According to r²SCAN+rVV10, TiAl₂AuS₅ (space group Pmmm, #47) has a density ρ of 4.06 g/cm3, an E_compound − E_competing phases of 170 meV/atom, an E_coh per atom of 4.55 eV atom⁻¹ and a density of states at the Fermi level of 0.14 per eV per atom. At the r²SCAN+SOC level, positive charge carriers (holes) in Rb₄OBr₂ (space group I4/mmm, #139) (remark: The undoped crystal's own electrons and holes change the coefficient by 10 μV/K or more up to 10¹⁹ per cm³ at 900 K, and the second set's often at heavier doping and lower temperature too. Those values hang on the gap, and on giving electrons and holes the same relaxation time. r2SCAN usually makes a gap too narrow. HSE06 gives these bands a gap of 1.70 eV) shows a thermopower at 600 K for a doping level of 1e+18 cm⁻³ of 758 uV/K, a thermopower at 600 K for a doping level of 1e+19 cm⁻³ of 561 uV/K, a thermopower at 600 K for a doping level of 1e+20 cm⁻³ of 363 uV/K and a thermopower at 600 K for a doping level of 1e+21 cm⁻³ of 165 uV/K. At the r²SCAN with HSE06 band edges level, the point defect Hᵢ in Sr₇ZrB₆O₁₈ (space group R-3, #148) (Δμ at the growth limit of lowest defect ΔH_f) shows a formation energy at the VBM for charge state +1 of -1.59 eV and a formation energy at the VBM for charge state -1 of 5.44 eV. At the DFT-r2SCAN level, BiLaCaSrO₆ (010) (space group Pc, #7) (O-terminated, with O and LaO beneath, from the bulk band edges) shows a surface ionization potential of 6.3 eV. According to r²SCAN+rVV10, AgYbRaSe₃ (space group Cmcm, #63) (remark: One compound that might be among its lowest competing phases, RaYb2Se4 (structure by analogy, space group Pnma, with 28 atoms in its primitive cell), went uncalculated, so the energy above the hull may be too low) has an energy above hull (E_hull) of 0.0 meV/atom. According to DFT-HSE06, Ga₂SiGeO₆ (space group P31m, #157) (external pressure of 9 GPa) has a mean atomic volume of 11 Å^3/atom. At the HSE06+SOC level, CuBaSb (space group P6₃/mmc, #194) shows an undoped Seebeck coefficient at 300 K of 13 uV/K, an undoped Seebeck coefficient at 600 K of 14 uV/K and an undoped Seebeck coefficient at 900 K of 14 uV/K. According to DFT-r2SCAN, ZnPdRhTi (space group F-43m, #216) has a ΔH_f of -0.7 eV atom⁻¹. According to DFT-HSE06, RbVOF4 (space group P21/c) has a calculated minimum direct band gap of 5.44 eV and a calculated electronic band gap E_g with SOC included of 5.44 eV. According to Boltzmann equation in PET-MAD, on a structure that the potential relaxed and DFT didn't, Y₂O₄ (space group C2/m, #12) (temperature: 300) has a coherence fraction κ_C/κ_L at 300 K (MLIP, BTE) of 1.07 %, a 4ph share of the total scattering rate of heat-carrying phonons at 300 K (phonon BTE with an ML potential) of 3.9 %, a cutoff MFP giving half of the total lattice thermal conductivity at 300 K by the BTE with a machine-learned force field of 35.9 nm, a κ_L along a at 300 K (MLIP, BTE) of 18.58 W m⁻¹ K⁻¹, a BTE-calculated LTC along the b axis at 300 K using a machine-learning force field (MLFF) of 18.05 W m⁻¹ K⁻¹ and a MLIP-based BTE lattice thermal conductivity along c at 300 K of 14.45 W m⁻¹ K⁻¹. According to r²SCAN+U, V₃CrMg₂O₈ (space group R-3, #148) has a √⟨u_c²⟩ of Mg at 298 K of 0.070 Å, a u_rms,⊥c(Mg, 298 K) of 0.070 Å, a √⟨u_c²⟩ of Cr at 298 K of 0.057 Å, a u_rms,⊥c(Cr, 298 K) of 0.060 Å, a √⟨u_c²⟩ of V at 298 K of 0.063 Å and a u_rms,⊥c(V, 298 K) of 0.061 Å. According to HSE06+D3, zinc polonide (space group F-43m, #216) has a mean atomic volume of 30 Å^3/atom. In experiments on it, the volume is 31.39 Å³/atom (diffraction). According to r²SCAN+rVV10, amorphous 59Ta₂O₅·41Al₂O₃ (remark: a learned potential made the glass) has a harmonic specific heat at 500 K of 0.439 J/g·K and a harmonic specific heat at 600 K of 0.458 J/g·K. According to DFT-HSE06, the point defect Pb_Bi in Bi₂S₆O₂₁ (space group P-1, #2) (crystallographic site 2i, (x, y, z) = (0.08, 0.09, 0.26)) (remark: further charges may be stable) has a (-/+) charge transition level above the VBM of 0.75 eV and a (-/+) charge transition level below the CBM of 5.26 eV. According to DFT-r2SCAN, FrBe₂BO₃F₂ (space group R32, #155) has an O quadrupolar coupling constant C_Q (absolute value) of 3.78 MHz, a highest O NQR frequency of 1.07 MHz, a principal EFG component V_zz at the F site of 5.56 ×10²¹ V/m² and a F quadrupolar asymmetry parameter η_Q of 0.00. At the HSE06+SOC level, negative charge carriers (e⁻) in MgSb₂Te₄ (space group R-3m, #166) shows a thermopower at 600 K for a doping level of 1e+18 cm⁻³ of -452 uV/K, a thermopower at 600 K for a doping level of 1e+19 cm⁻³ of -286 uV/K, a thermopower at 600 K for a doping level of 1e+20 cm⁻³ of -186 uV/K and a thermopower at 600 K for a doping level of 1e+21 cm⁻³ of -97 uV/K.